Computed values

zincblende MgTe by HSEsol → calculated minimum direct energy gap 3.25 eV, calculated band gap including spin-orbit coupling 2.96 eV, density 3.80 g/cc, formation energy with respect to competing phases -473 meV/atom; vs experiment: band gap 3.6 eV, band gap 3.5 eV (quoted in the Experimental column of Table 1); MgTe (wurtzite, P63mc): density 3.85 g/cm³